Formula	Space group	Case	Functional	Remark	Result	lab value
BaSr2AsN	P4/mmm, No. 123	-	r2SCAN + spin-orbit coupling	The undoped crystal's own electrons and holes change the coefficient by 10 μV/K or more up to 10¹⁹ per cm³ at 300 K, up to 10²⁰ at 600 K and up to 10²⁰ at 900 K, and the second set's often at heavier doping and lower temperature too. Those values, of which some even have their sign reversed, hang on the gap, and on giving electrons and holes the same relaxation time. r2SCAN usually makes a gap too narrow. HSE06 gives these bands a gap of 0.50 eV	undoped conductivity over relaxation time (300 K) 0.29 ×10¹⁸ per Ω m s; undoped conductivity over relaxation time (600 K) 1.7 ×10¹⁸ per Ω m s; undoped conductivity over relaxation time (900 K) 4.2 ×10¹⁸ per Ω m s	-
L12 TiPt3	Pm-3m, No. 221	-2% strain applied along the [111] axis	HSE06	-	volume 14.8 Å³/atom	unstrained TiPt3 (Pm-3m): volume = 14.80 Å³/atom (diffraction)
CaNiRh	Imma, No. 74	-	r2SCAN	-	shear modulus 53.1 GPa; Young's modulus 138 GPa; Poisson ratio 0.30; density 6.86 g/cm³; hydrostatic bulk modulus 114 GPa; universal anisotropy index 0.20	-
6H-SiC(000-1) with a HfZn2 overlayer	-	-	r2SCAN	-	interface energy 0.77 J/m²	-
Rb3U3GeSe8	R-3m	-	r2SCAN+rVV10	-	plasma frequency 1.23 eV; rms Fermi velocity 2.58 ×10⁵ m/s; resistivity times mean free path 87.3 ×10⁻¹⁶ Ω m²; lowest plasma frequency 0.02 eV; highest plasma frequency 1.50 eV; resistivity times mean free path along best axis 58.2 ×10⁻¹⁶ Ω m²	-
LaCoH6	R-3m	-0.5% biaxial strain in the (0001) plane	r2SCAN	-	energy relative to the unstrained cell 0.234 meV/atom; mean in-plane stress, positive in tension -0.905 GPa	-
AlAs0.3125Sb0.6875/In0.9375Al0.0625As on InAs0.5P0.5(001)	-	-	HSE06 + spin-orbit coupling	-	electron barrier from the first layer into the second -1.131 eV; hole barrier from the first layer into the second 0.091 eV; computed first layer's gap 1.490 eV; computed second layer's gap 0.449 eV	-
Y5P4Se	Immm, No. 71	-	r2SCAN	-	bulk modulus 90 GPa	-
WTiSi2	P4mm, No. 99	-	r2SCAN	-	resistivity at 300 K 15.1 μΩ cm	-
C18H4Cl4As4S4	P-1, No. 2	+3% strain applied along the [001] axis	r2SCAN+D3(BJ)	doubtful	hole mass (harmonic mean over directions) 2.437 m_e	-
Sc3Ru2Pt	P4/mmm	-	r2SCAN	-	volume 16.7 Å³/atom	-
CsCu2Se3	C2/m, No. 12	-	HSE06	-	computed band gap 0.53 eV	-
CsTi2Cl7	P21/m	-	r2SCAN+U+rVV10	-	elastic constant (C11) 26.0 GPa; elastic constant (C12) 9.1 GPa; elastic constant (C13) 11.0 GPa; elastic constant (C22) 48.2 GPa; elastic constant (C23) 9.2 GPa; elastic constant (C33) 28.3 GPa	-
Y3Sc3IrSi2	P-62m, No. 189	-	r2SCAN	-	permittivity at 633 nm (ε1) 0.36; permittivity at 633 nm (ε2) 12	-
(0 4 1) ScWB4 surface	Pbam, No. 55	-	r2SCAN	-	work function 4.48 eV	-
InO	I4/mmm	-	r2SCAN + spin-orbit coupling	-	valence spin splitting 0.00 meV; valence spin splitting coefficient α 0.00 eV Å; conduction spin splitting 0.00 meV; conduction spin splitting coefficient α 0.00 eV Å	-